Calculations on GaTi3N (space group Pm-3m, no. 221) with DFT-r2SCAN yield an energy above the convex hull of 111 meV per atom, an E_coh of 5.40 eV per atom, a total DOS at the Fermi energy of 0.82 per eV per atom, a band-structure Sommerfeld coefficient γ_band of 9.70 mJ/(mol K²) and a density ρ of 5.51 g/cm³.
Calculations on CrSe2 (space group P63/mmc) with r2SCAN+rVV10 yield a Cv(50 K) of 18.0 J/(mol K), a Cv(100 K) of 42.9 J/(mol K), a Cv(200 K) of 63.3 J/(mol K), a Cv(298 K) of 69.3 J/(mol K), a Cv(600 K) of 73.2 J/(mol K) and a Cv(1000 K) of 74.4 J/(mol K).
With PBEsol+DMFT, we obtain for dicobalt boride (Co2B) (space group I4/mcm, no. 140) a linear specific heat coefficient γ of 32.61 mJ/(mol K²). In experiments on it, the Sommerfeld coefficient is 13.401 mJ/(mol K²).
Calculations on 1T-titanium diselenide (TiSe2) with PBEsol+DMFT yield a linear specific heat coefficient γ of 1.719 mJ/(mol K²).
Calculations on CuBaP2 (space group Cmcm, no. 63) with DFT-r2SCAN yield an energy above the convex hull of 102 meV per atom, an E_coh of 3.87 eV per atom, a total DOS at the Fermi energy of 0.27 per eV per atom, a band-structure Sommerfeld coefficient γ_band of 2.56 mJ/(mol K²) and a density ρ of 5.33 g/cm³.
With DFT-r2SCAN, we obtain for Sc2Zn3Si (space group Fmmm) an energy above the convex hull of 45 meV per atom, an E_coh of 3.37 eV per atom, a total DOS at the Fermi energy of 0.47 per eV per atom, a band-structure Sommerfeld coefficient γ_band of 6.66 mJ/(mol K²) and a density ρ of 5.19 g/cm³.
With DFT-r2SCAN, we obtain for Ca4MgAg5 (space group P4/mmm) an energy above the convex hull of 37 meV per atom, an E_coh of 2.69 eV per atom, a total DOS at the Fermi energy of 0.62 per eV per atom, a band-structure Sommerfeld coefficient γ_band of 14.7 mJ/(mol K²) and a density ρ of 5.09 g/cm³.
With DFT-r2SCAN, we obtain for ZnCu8La3 (space group P3m1, no. 156) an energy above the convex hull of 97 meV per atom, an E_coh of 3.80 eV per atom, a total DOS at the Fermi energy of 0.60 per eV per atom, a band-structure Sommerfeld coefficient γ_band of 16.8 mJ/(mol K²) and a density ρ of 8.00 g/cm³.
With DFT-r2SCAN, we obtain for GaIrNiBa (space group R3m, no. 160) an energy above the convex hull of 66 meV per atom, an E_coh of 4.53 eV per atom, a total DOS at the Fermi energy of 0.67 per eV per atom, a band-structure Sommerfeld coefficient γ_band of 6.28 mJ/(mol K²), a density ρ of 8.54 g/cm³ and a formation energy per atom including spin-orbit coupling of -0.364 eV per atom.
Calculations on Ni4Rh5(001) surface (space group I4/mmm, no. 139) (7.3 Å thick layer) with PBEsol+DMFT yield a linear specific heat coefficient γ of 85.410 mJ/(mol K²).
With PBEsol+DMFT, we obtain for PtCo2CrN (space group P4/mmm, no. 123) a linear specific heat coefficient γ of 39.380 mJ/(mol K²).
Calculations on Al9Au2Ba3 (space group Immm, no. 71) with DFT-r2SCAN yield an energy above the convex hull of 104 meV per atom, an E_coh of 3.57 eV per atom, a total DOS at the Fermi energy of 0.27 per eV per atom, a band-structure Sommerfeld coefficient γ_band of 9.0 mJ/(mol K²), a density ρ of 5.11 g/cm³ and a formation energy per atom including spin-orbit coupling of -0.350 eV per atom.
Calculations on YRuGa2 (space group P21/m) with DFT-r2SCAN yield an energy above the convex hull of 18 meV per atom, an E_coh of 4.65 eV per atom, a total DOS at the Fermi energy of 0.48 per eV per atom, a band-structure Sommerfeld coefficient γ_band of 4.52 mJ/(mol K²) and a density ρ of 7.59 g/cm³.
Calculations on SrCaMgZn (space group P4mm) with DFT-r2SCAN yield an energy above the convex hull of 44 meV per atom, an E_coh of 1.89 eV per atom, a total DOS at the Fermi energy of 0.76 per eV per atom, a band-structure Sommerfeld coefficient γ_band of 7.16 mJ/(mol K²) and a density ρ of 2.99 g/cm³.
Calculations on Sr2BaSi3O9 (space group P-1, no. 2) with DFT-r2SCAN yield a vib. entropy (50 K) of 27 J/(mol K), a vib. entropy (100 K) of 86 J/(mol K), a vib. entropy (200 K) of 200 J/(mol K), a vib. entropy (298 K) of 294 J/(mol K), a vib. entropy (600 K) of 504 J/(mol K) and a vib. entropy (1000 K) of 681 J/(mol K).
Calculations on ordered Hf0.75Zr0.25P (space group P3m1, no. 156) with DFT-r2SCAN yield an energy above the convex hull of 0.0 meV per atom, an E_coh of 6.26 eV per atom, a total DOS at the Fermi energy of 0.28 per eV per atom, a band-structure Sommerfeld coefficient γ_band of 1.30 mJ/(mol K²), a density ρ of 8.58 g/cm³ and a formation energy per atom including spin-orbit coupling of -1.467 eV per atom.
With DFT-r2SCAN, we obtain for PtMg3N (space group Pm-3m, no. 221) an energy above the convex hull of 142 meV per atom, an E_coh of 3.85 eV per atom, a total DOS at the Fermi energy of 0.32 per eV per atom, a band-structure Sommerfeld coefficient γ_band of 3.80 mJ/(mol K²), a density ρ of 6.48 g/cm³ and a formation energy per atom including spin-orbit coupling of -0.704 eV per atom.
Calculations on TaTi2SiGe5 (space group C2, no. 5) with PBEsol+DMFT yield a linear specific heat coefficient γ of 7.218 mJ/(mol K²).
With DFT-r2SCAN, we obtain for Cu2Y5Sb (space group I4/mcm, no. 140) an energy above the convex hull of 1 meV per atom, an E_coh of 4.35 eV per atom, a total DOS at the Fermi energy of 0.88 per eV per atom, a band-structure Sommerfeld coefficient γ_band of 16.64 mJ/(mol K²), a density ρ of 5.70 g/cm³ and a formation energy per atom including spin-orbit coupling of -0.487 eV per atom.
Calculations on Nb7FeLi24O32 (space group R3m, no. 160) (element: Fe) with a learned potential, harmonic, on a structure that the potential relaxed and DFT didn't yield an upper edge divided by lower edge of the lowest-frequency gap in the phonon spectrum computed with a machine-learning force field (1 without a gap) of 1.08, a zero-point energy from a machine-learned potential of 72.5 meV per atom, a vibrational entropy at 298 K by a learned potential of 1005 J/(mol K) and a Fe-projected average phonon frequency ⟨ω⟩ (ML potential) of 345 cm^-1.
With PBEsol+DMFT, we obtain for HfPdSb (space group P-62m) a linear specific heat coefficient γ of 6.765 mJ/(mol K²).
With DFT-r2SCAN, we obtain for Pt9Mn2Mg (space group P4/mmm, no. 123) an energy above the convex hull of 0.0 meV per atom, an E_coh of 5.50 eV per atom, a total DOS at the Fermi energy of 0.77 per eV per atom, a band-structure Sommerfeld coefficient γ_band of 21.7 mJ/(mol K²), a density ρ of 17.43 g/cm³ and a formation energy per atom including spin-orbit coupling of -0.529 eV per atom.
Calculations on AuAgBaGeSe4 (space group C2, no. 5) with r2SCAN+rVV10 yield a Cv(50 K) of 97.6 J/(mol K), a Cv(100 K) of 150.4 J/(mol K), a Cv(200 K) of 183.2 J/(mol K), a Cv(298 K) of 192.0 J/(mol K), a Cv(600 K) of 197.6 J/(mol K) and a Cv(1000 K) of 199.2 J/(mol K).
With PBEsol+DMFT, we obtain for cubic Laves phase YCo2 (space group Fd-3m) a linear specific heat coefficient γ of 11.799 mJ/(mol K²). Experimentally, it has a Sommerfeld coefficient of 36.3 mJ/(mol K²).